formula & space group & system & theory & energy above the Pourbaix hull at pH = 7 and E = 1.23 V [eV atom⁻¹] & fraction of non-O, non-H atoms dissolved or released as gas at pH 7 and 1.23 V [%] & volume ratio of oxygen-containing solid products to the parent phase at pH 7 and 1.23 V \\
\hline
AlPtSi & F-43m & pH: 7 & a Pourbaix diagram (r2SCAN, with tabulated energies of ions and oxides) & 5.28 & 0.0 & 2.4 \\